Computed values

Cu₄ZrS₄ (I4̄2m)
functional: HSE06 hybrid DFT
theoretical band gap: 2.82 eV

Pd₅GaP (P4/mmm)
functional: HSE06 hybrid DFT
theoretical band gap: 0.00 eV

ordered Mg₀.₈Zn₀.₂S₀.₄Se₀.₆ (Imm2), -1.5% biaxial strain in the (001) plane
functional: HISS
theoretical band gap: 4.07 eV

indium monoxide (Pbca)
functional: HSE06 hybrid DFT
theoretical band gap: 1.67 eV

AgInCl4 (I-4), at 3 GPa
functional: HISS+SOC
theoretical band gap: 4.54 eV

ordered Mg₀.₂₅Cd₀.₇₅CO₃ (R3̄)
functional: HSE06 hybrid DFT
theoretical band gap: 5.02 eV

defect chalcopyrite zinc gallium telluride
functional: AM05
theoretical band gap: 1.20 eV
measured: band gap = 1.35 eV (defect chalcopyrite, 298 K, structure assignment uncertain)

KNiVO₄·H₂O (Pmn2₁)
functional: HSE06 hybrid DFT
theoretical band gap: 4.62 eV

zincblende beryllium telluride
functional: revPBE+D3
theoretical band gap: 1.93 eV
measured: band gap = 2.8 eV (indirect)

BaCo2C2 (I4/mmm)
functional: HSE06 hybrid DFT
theoretical band gap: 0.00 eV

Cu3Mo2O9 (Pnma)
functional: HSE06 hybrid DFT
theoretical band gap: 3.45 eV

BaAgPoF (P4/nmm), start: HSE06
functional: G0W0@HSE06 with spin-orbit coupling
theoretical band gap: 1.53 eV

CsCuS (Pnma)
functional: HSE06 hybrid DFT
theoretical band gap: 2.54 eV

UCoSb₂ (P4/nmm)
functional: HSE06 hybrid DFT
remark: not the ground state
theoretical band gap: 0.00 eV

Na2ScNpTe4 (P2/m)
functional: HSE06 hybrid DFT
theoretical band gap: 1.45 eV

Li₂PdGeO₄ (Pnnm)
functional: HSE06 hybrid DFT
theoretical band gap: 0.53 eV

LaPtAlGe (Cmcm), +2% uniaxial strain along [010], other dimensions held
functional: AM05
theoretical band gap: 0.00 eV

MnTh₆Cl₁₅ (Im3̄m)
functional: r2SCAN+rVV10
theoretical band gap: 0.00 eV

CaMg6ZnO8 (P4/mmm)
functional: HSE06 hybrid DFT
theoretical band gap: 4.53 eV

LaBiO₄ (C2/c)
functional: GW (G0W0@r2SCAN)
theoretical band gap: 2.63 eV

Li3N (Pm-3m), -1% uniaxial strain along [001]
functional: WC
theoretical band gap: 0.78 eV
measured: unstrained Li3N (hexagonal alpha-Li3N, P6/mmm): band gap = 2.18 eV (single crystal, optical measurement)

Cd(NH3)2Br2 (C2/m)
functional: HSE06 hybrid DFT
theoretical band gap: 4.60 eV

Ba2BiTaO6 (R-3)
functional: DFT-LDA
theoretical band gap: 2.49 eV
measured: Ba2BiTaO6 (R-3): band gap = 3.2 eV (film, 40 nm, optical absorption)

EuInGe₂O₇ (C2)
functional: HSE06 hybrid DFT
theoretical band gap: 3.55 eV